DFT results

* LaCm3O6 [P3m1]: HSE theoretical bandgap energy 4.51 eV
* Tl2InGaTe4 [I-42m]: HSE theoretical bandgap energy 0.94 eV [expt.: Tl2InGaTe4 (alloy, I4/mcm): band gap 0.85 eV (thermal gap from resistivity and Hall carrier density)]
* zinc monoxide, at 4 GPa: GGA-PBE theoretical bandgap energy 0.86 eV [expt.: ZnO (P63mc) at ambient pressure: band gap 3.2 eV (300 K)]
* ScLaSrO₄ [Cmcm, orthorhombic]: HSE theoretical bandgap energy 3.21 eV
* Ag₂LiCs₃Te₃ [P3m1, trigonal]: DD-RSH-CAM with spin-orbit coupling theoretical bandgap energy 2.03 eV
* fluorite calcium difluoride, at 16 GPa: RPBE+D3 theoretical bandgap energy 8.74 eV [expt.: CaF2 (Fm-3m) at ambient pressure: band gap 12.0 eV]
* calcite-type indium(III) borate: PBE0@PBE theoretical bandgap energy 5.42 eV [expt.: band gap 5.4 eV (powder)]
* bismuth copper oxytelluride [P4/nmm, tetragonal]: HSE theoretical bandgap energy 0.48 eV [expt.: band gap 0.4 eV (optical measurement)]